RbCdAs3O6 [Ama2] by r2SCAN meta-GGA => energy of formation -1.39 eV per atom
MnNiGaSb [P3m1] by r2SCAN+rVV10 => density 7.38 g/cm³, cohesive energy 3.77 eV/atom, states at Fermi level 0.285 per eV per atom
AlIn3 [I4/mmm] by DFT-LDA => volume 23.0 Å³ per atom
WTaSe₄ [C2/m, No. 12], isolated sheet, 2L by PBE+D3(BJ) => cleavage energy 0.62 J/m²
KNa2Bi3 [P4/mmm] by r2SCAN+rVV10 => ratio of the second-greatest to the greatest of the three principal plasma energies 1
SnPdAuIn [P3m1, No. 156] by DFT-LDA => volume 20.2 Å³ per atom
AlNb [I4₁/amd, No. 141] by GGA-PBEsol => volume 16.5 Å³ per atom
hexagonal cadmium telluride by PET-OMat-S (machine-learned potential) => energy relative to the zinc blende structure 1.64 meV/atom
AlScIn₄As₂N₄ [P3m1, No. 156] by PBE+rVV10L => calculated band gap 0.00 eV
HfZr2S6, sheet, +3% uniaxial strain in its plane, at right angles to a shortest lattice vector, other dimensions held by WC => calculated band gap 1.11 eV
LuB₃C₃ [Pm3̄n, No. 223] by r2SCAN meta-GGA => density 7.45 g/cm³, energy above competing phases 344 meV/atom, cohesive energy 6.59 eV/atom
MoTaSe₄ [Cm, No. 8], isolated sheet, 1L by PBE+D3(BJ) => cleavage energy 0.62 J/m²
A15 HgZr₃ by r2SCAN meta-GGA => density 9.04 g/cm³, energy above competing phases -70 meV/atom, cohesive energy 4.60 eV/atom, states at Fermi level 0.73 per eV per atom
YHBr₂ [P6₃/mmc, No. 194] by HSE06+D3 => calculated band gap 4.55 eV
Ag [Fm-3m] by r2SCAN meta-GGA => volume 17.3 Å³ per atom [experiment: volume 17.05 Å³/atom (293 K, diffraction)]
yttrium hydride oxide (YHO) [P4₂/mmc, No. 131] by r2SCAN meta-GGA => density 4.76 g/cm³, energy above competing phases 16 meV/atom, cohesive energy 5.58 eV/atom